First-principles data

La$_{3}$Ni$_{2}$N$_{6}$ (I4/mmm, #139) by PBEsol+DMFT -> electronic heat capacity coefficient 9.64 mJ/(mol K²)
CuNi$_{2}$Co$_{3}$ (P4/mmm, #123) by PBEsol+DMFT -> electronic heat capacity coefficient 114.06 mJ/(mol K²)
HfWNbC$_{3}$ (P3m1, #156) by PBEsol+DMFT -> electronic heat capacity coefficient 5.022 mJ/(mol K²)
ScMnFeCoC (Pmmm, #47) by PBEsol+DMFT -> electronic heat capacity coefficient 48.230 mJ/(mol K²)
VSn (P6/mmm), +2% biaxial strain in the (10-10) plane by PBEsol+DMFT -> electronic heat capacity coefficient 7.956 mJ/(mol K²)
RhCo$_{3}$Ni$_{2}$Ga$_{6}$ (I4/mmm, #139), (110) plane strained biaxially by +3% by PBEsol+DMFT -> electronic heat capacity coefficient 30.28 mJ/(mol K²)
Co$_{5}$Si (Cmmm, #65) by PBEsol+DMFT -> electronic heat capacity coefficient 46.380 mJ/(mol K²)
TiIr (P4/mmm) by PBEsol+DMFT -> electronic heat capacity coefficient 5.598 mJ/(mol K²)
Hf$_{2}$Mn$_{3}$Ir (R-3m, #166), (11-20) plane strained biaxially by -2% by PBEsol+DMFT (remark: not the ground state) -> electronic heat capacity coefficient 102.54 mJ/(mol K²)
Mg$_{4}$Rh$_{2}$PtAu (R-3m, #166), (0001) plane strained biaxially by -1% by PBEsol+DMFT -> electronic heat capacity coefficient 2.864 mJ/(mol K²)
NiGaSn$_{2}$O$_{6}$ (R3, #146) by PBEsol+DMFT -> electronic heat capacity coefficient 14.90 mJ/(mol K²)
ordered W$_{0.5}$Mo$_{0.5}$Ge$_{2}$ (P4/mmm, #123), (110) surface, 4.7 Å slab by PBEsol+DMFT -> electronic heat capacity coefficient 6.072 mJ/(mol K²)
Zr2Ni4GaSb (P-3m1) by PBEsol+DMFT -> electronic heat capacity coefficient 12.208 mJ/(mol K²)
trimanganese silicide (Mn3Si) (Pm-3n, #223) by PBEsol+DMFT -> electronic heat capacity coefficient 33.132 mJ/(mol K²) [experimental value: Mn3Si (Fm-3m): Sommerfeld coefficient 68.8 mJ/(mol K²) (roughly, at low temperatures, from the heat capacity, on a polycrystal)]
Fe$_{3}$NiN$_{4}$ (P-43m, #215) by PBEsol+DMFT -> electronic heat capacity coefficient 15.512 mJ/(mol K²)
Mo$_{4}$Cr$_{3}$WMn$_{4}$Al$_{4}$ (P-43m, #215) by PBEsol+DMFT -> electronic heat capacity coefficient 111.98 mJ/(mol K²)
LaZrPd$_{2}$Ge$_{2}$ (P-3m1, #164) by PBEsol+DMFT -> electronic heat capacity coefficient 7.164 mJ/(mol K²)
TiNbCu$_{4}$Al$_{2}$ (P4/mmm, #123), (001) plane strained biaxially by +1% by PBEsol+DMFT -> electronic heat capacity coefficient 18.120 mJ/(mol K²)
Cr2FeCo3Ga2C2 (Fmmm) by PBEsol+DMFT -> electronic heat capacity coefficient 87.35 mJ/(mol K²)
Rh$_{3}$Zn$_{2}$Sb (P-3m1, #164), uniaxial strain ε = +1% along [11-20] by PBEsol+DMFT -> electronic heat capacity coefficient 8.070 mJ/(mol K²)
PdPtNi$_{2}$ (P4/mmm, #123), in the unit cell of FePtNi$_{2}$ by PBEsol+DMFT -> electronic heat capacity coefficient 31.008 mJ/(mol K²)
La$_{2}$Ni$_{3}$Si$_{2}$ (C2/m, #12), (001) surface, 5.9 Å slab by PBEsol+DMFT -> electronic heat capacity coefficient 11.571 mJ/(mol K²)
BaSrTiNbO6 (F-43m) by PBEsol+DMFT -> electronic heat capacity coefficient 8.48 mJ/(mol K²)
FeIr$_{3}$Ga$_{4}$ (Im-3m, #229) by PBEsol+DMFT -> electronic heat capacity coefficient 5.608 mJ/(mol K²)
TaWCo$_{4}$Al$_{2}$ (P4/mmm, #123) by PBEsol+DMFT -> electronic heat capacity coefficient 46.896 mJ/(mol K²)
Y3Rh2Au3 (P-62m) by PBEsol+DMFT -> electronic heat capacity coefficient 8.544 mJ/(mol K²)
Sc2TiAlO (P4/mmm, No. 123) by PBEsol+DMFT -> electronic heat capacity coefficient 11.255 mJ/(mol K²)
TiAlO3 (R-3, No. 148) by PBEsol+DMFT -> electronic heat capacity coefficient 23.205 mJ/(mol K²)
CoNiInSb (Pmn2$_{1}$, #31) by PBEsol+DMFT -> electronic heat capacity coefficient 8.056 mJ/(mol K²)
ordered Al$_{0.5}$Ga$_{0.5}$Ni$_{3}$ (P4/mmm, #123) by PBEsol+DMFT -> electronic heat capacity coefficient 22.768 mJ/(mol K²)
Ti3Au4 (I4/mmm), (100) surface, 5.0 Å film by PBEsol+DMFT -> electronic heat capacity coefficient 46.536 mJ/(mol K²)
CaNi$_{2}$Ga (P6$_{3}$/mmc, #194) by PBEsol+DMFT -> electronic heat capacity coefficient 7.660 mJ/(mol K²)